Calculated properties

We ran r²SCAN on La2MoSiO8 (space group P21/c) (at 300 K) and found that its lattice thermal conductivity (kL) is 1.6 W m⁻¹ K⁻¹, its isotopically pure lattice thermal conductivity is 1.6 W m⁻¹ K⁻¹, its phonon thermal conductivity for a grain size of 100 nm is 1.5 W m⁻¹ K⁻¹, its lattice component of thermal diffusivity is 0.72 mm²/s, its volumetric heat capacity at constant volume is 2.28 MJ/(m³ K) and its anharmonic phonon line width in % of frequency (heat-capacity-weighted average) is 2.8.

When Gd₃CuSiS₇ (space group No. 173) (at T = 300 K) is calculated with r²SCAN, the κL along a is 2.1 W m⁻¹ K⁻¹, the κL,b is 2.1 W m⁻¹ K⁻¹ and the lattice thermal conductivity κl in the c direction is 2.8 W m⁻¹ K⁻¹.

We ran r2SCAN+U on Ca2BiMnO6 (space group Cmc21) (at 300 K) and found that its κL along a is 1.9 W m⁻¹ K⁻¹, its κL,b is 1.0 W m⁻¹ K⁻¹ and its lattice thermal conductivity κl in the c direction is 2.9 W m⁻¹ K⁻¹.

When KScS2 (space group R-3m) (at 600 K) is calculated with r²SCAN, the κL along a is 3.3 W m⁻¹ K⁻¹, the κL,b is 3.3 W m⁻¹ K⁻¹ and the lattice thermal conductivity κl in the c direction is 2.0 W m⁻¹ K⁻¹.

We ran r2SCAN+U on DyNi(SO₄)(OH)₃ (space group No. 62) (at T = 300 K) and found that its lattice thermal conductivity (kL) is 1.4 W m⁻¹ K⁻¹, its isotopically pure lattice thermal conductivity is 1.4 W m⁻¹ K⁻¹, its phonon thermal conductivity for a grain size of 100 nm is 1.2 W m⁻¹ K⁻¹, its lattice component of thermal diffusivity is 0.57 mm²/s and its volumetric heat capacity at constant volume is 2.47 MJ/(m³ K).

When NaTl₃Cu₄Te₂O₁₂ (space group No. 12) (at T = 300 K) is calculated with r²SCAN, the lattice thermal conductivity (kL) is 0.83 W m⁻¹ K⁻¹, the isotopically pure lattice thermal conductivity is 0.83 W m⁻¹ K⁻¹, the phonon thermal conductivity for a grain size of 100 nm is 0.82 W m⁻¹ K⁻¹, the lattice component of thermal diffusivity is 0.35 mm²/s, the volumetric heat capacity at constant volume is 2.38 MJ/(m³ K) and the anharmonic phonon line width in % of frequency (heat-capacity-weighted average) is 6.7.

When aeschynite-type YCrWO₆ (at T = 300 K) is calculated with r2SCAN+U, the lattice thermal conductivity (kL) is 8.3 W m⁻¹ K⁻¹, the isotopically pure lattice thermal conductivity is 8.4 W m⁻¹ K⁻¹, the phonon thermal conductivity for a grain size of 100 nm is 4.9 W m⁻¹ K⁻¹, the lattice component of thermal diffusivity is 3.1 mm²/s, the volumetric heat capacity at constant volume is 2.67 MJ/(m³ K) and the anharmonic phonon line width in % of frequency (heat-capacity-weighted average) is 1.2.

When Zn₂InPN₄ (space group No. 31) (at T = 300 K) is calculated with r²SCAN, the lattice thermal conductivity (kL) is 29 W m⁻¹ K⁻¹, the isotopically pure lattice thermal conductivity is 29 W m⁻¹ K⁻¹, the phonon thermal conductivity for a grain size of 100 nm is 8.3 W m⁻¹ K⁻¹, the lattice component of thermal diffusivity is 12 mm²/s, the volumetric heat capacity at constant volume is 2.49 MJ/(m³ K) and the anharmonic phonon line width in % of frequency (heat-capacity-weighted average) is 0.91.

We ran r²SCAN on ScAl7N8 (space group Cm) (at 600 K) and found that its κL along a is 40 W m⁻¹ K⁻¹, its κL,b is 43 W m⁻¹ K⁻¹ and its lattice thermal conductivity κl in the c direction is 42 W m⁻¹ K⁻¹.

We ran r²SCAN on Ca₁₂Be₁₇O₂₉ (space group No. 216) (at T = 300 K) and found that its lattice thermal conductivity (kL) is 5.0 W m⁻¹ K⁻¹, its isotopically pure lattice thermal conductivity is 5.1 W m⁻¹ K⁻¹, its phonon thermal conductivity for a grain size of 100 nm is 3.3 W m⁻¹ K⁻¹, its lattice component of thermal diffusivity is 2.1 mm²/s, its volumetric heat capacity at constant volume is 2.32 MJ/(m³ K) and its anharmonic phonon line width in % of frequency (heat-capacity-weighted average) is 1.7.

We ran r²SCAN on RuS2 (space group Pnnm) (at 300 K) and found that its κL along a is 28 W m⁻¹ K⁻¹, its κL,b is 32 W m⁻¹ K⁻¹ and its lattice thermal conductivity κl in the c direction is 41 W m⁻¹ K⁻¹. As measured, RuS2 (Pa-3) has a thermal conductivity of 20 W/(m K) (polycrystal, 300 K).

We ran r2SCAN+rVV10 on hexagonal ZnIn₂S₄ (space group No. 164) (at T = 300 K) and found that its lattice thermal conductivity (kL) is 4.1 W m⁻¹ K⁻¹, its isotopically pure lattice thermal conductivity is 4.2 W m⁻¹ K⁻¹, its phonon thermal conductivity for a grain size of 100 nm is 2.8 W m⁻¹ K⁻¹, its lattice component of thermal diffusivity is 2.5 mm²/s, its volumetric heat capacity at constant volume is 1.64 MJ/(m³ K) and its anharmonic phonon line width in % of frequency (heat-capacity-weighted average) is 6.6.